How well do first-principles methods describe tetragonal PtS?

### Density
| source | value | notes |
|---|---|---|
| HSE06+D3 | 10.49 g/cm³ | calculated |
| PBE | 9.913 g/cm³ | calculated |
| HSE06 | 10.12 g/cm³ | calculated |
| r2SCANh | 10.16 g/cm³ | calculated |
| r2SCAN+rVV10 | 10.22 g/cm³ | calculated |
| r2SCAN | 10.1 g/cm³ | calculated |
| HSEsol | 10.37 g/cm³ | calculated |
| r2SCAN+D4 | 10.2 g/cm³ | calculated |
| PBEsol | 10.3 g/cm³ | calculated |
| expt. | 10.25 g/cm³ | tetragonal, 298 K |

### Volume
| source | value | notes |
|---|---|---|
| PBEsol | 18.3 Å³/atom | calculated |
| LDA | 17.91 Å³/atom | calculated |
| r2SCAN | 18.67 Å³/atom | calculated |
| vdW-DF3-opt1 | 18.53 Å³/atom | calculated |
| PBE0 | 18.64 Å³/atom | calculated |
| SCAN+rVV10 | 18.06 Å³/atom | calculated |
| BLYP | 20.19 Å³/atom | calculated |
| HSE06+D3 | 17.99 Å³/atom | calculated |
| rev-vdW-DF2 | 18.84 Å³/atom | calculated |
| PET-OMAD-S (machine-learned potential) | 18.29 Å³/atom | calculated |
| WC | 18.42 Å³/atom | calculated |
| RPBE | 19.49 Å³/atom | calculated |
| PBE | 19.02 Å³/atom | calculated |
| rVV10 | 19.48 Å³/atom | calculated |
| expt. | 18.36 Å³/atom | diffraction |

### Lattice constant a
| source | value | notes |
|---|---|---|
| r2SCAN-L | 3.519 Å | calculated |
| r2SCAN | 3.496 Å | calculated |
| optB86b-vdW | 3.495 Å | calculated |
| B3LYP | 3.572 Å | calculated |
| PBEsol | 3.474 Å | calculated |
| PBE | 3.53 Å | calculated |
| HSE06+D3 | 3.448 Å | calculated |
| PBE0 | 3.508 Å | calculated |
| LDA | 3.445 Å | calculated |
| r2SCAN+D4 | 3.479 Å | calculated |
| r2SCAN0 | 3.489 Å | calculated |
| revPBE+D3 | 3.438 Å | calculated |
| PBE+D3 | 3.473 Å | calculated |
| HSE06 | 3.506 Å | calculated |
| expt. | 3.47 Å | cooperite, tetragonal |
| expt. | 3.47 Å | cooperite |
| expt. | 3.48 Å | tetragonal, X-ray diffraction |
| expt. | 3.477 Å | tetragonal |

### Formation energy
| source | value | notes |
|---|---|---|
| r2SCAN+rVV10 | -0.518 eV/atom | calculated |
| PBEsol | -0.462 eV/atom | calculated |
| LDA | -0.526 eV/atom | calculated |
| BLYP | -0.466 eV/atom | calculated |
| revTPSS | -0.239 eV/atom | calculated |
| r2SCAN | -0.546 eV/atom | calculated |
| BEEF-vdW | -0.407 eV/atom | calculated |
| PBE | -0.432 eV/atom | calculated |
| HSE06 | -0.624 eV/atom | calculated |
| SOGGA | -0.431 eV/atom | calculated |
| B3LYP | -0.643 eV/atom | calculated |
| r2SCAN+rVV10, corrected for spin-orbit coupling | -0.489 eV/atom | calculated |
| WC | -0.464 eV/atom | calculated |
| BEEF-vdW, with its ensemble's spread | -0.407 eV/atom | calculated |
| expt. | -81.6 kJ/mol, or -0.423 eV/atom | formation enthalpy, cooperite |
| expt. | -83.7 kJ/mol, or -0.434 eV/atom | formation enthalpy, powder, 298 K |
| expt. | -81.671 kJ/mol, or -0.42323 eV/atom | formation enthalpy, 298 K |

### Entropy at 300 K
| source | value | notes |
|---|---|---|
| PET-OMAD-S (machine-learned potential) | 59.68 J/(K mol PtS) | calculated |
| PBEsol | 56.32 J/(K mol PtS) | calculated |
| r2SCAN | 55.94 J/(K mol PtS) | calculated |
| expt. | 55.06 J/(mol K) | standard entropy, 298 K |

### Lattice constant c
| source | value | notes |
|---|---|---|
| LAK | 6.146 Å | calculated |
| r2SCAN | 6.111 Å | calculated |
| LDA | 6.048 Å | calculated |
| r2SCAN+D4 | 6.108 Å | calculated |
| HSE06 | 6.056 Å | calculated |
| B3LYP | 6.143 Å | calculated |
| MS2 | 6.114 Å | calculated |
| PBEsol | 6.068 Å | calculated |
| vdW-DF-cx | 6.118 Å | calculated |
| HSEsol | 6.033 Å | calculated |
| PBE+D3 | 6.114 Å | calculated |
| r2SCAN+rVV10 | 6.117 Å | calculated |
| PBE0 | 6.059 Å | calculated |
| PBE | 6.108 Å | calculated |
| expt. | 6.11 Å | cooperite, 298 K, X-ray diffraction |
| expt. | 6.104 Å | cooperite |
| expt. | 6.11 Å | tetragonal, X-ray diffraction |
| expt. | 6.11 Å | X-ray powder diffraction |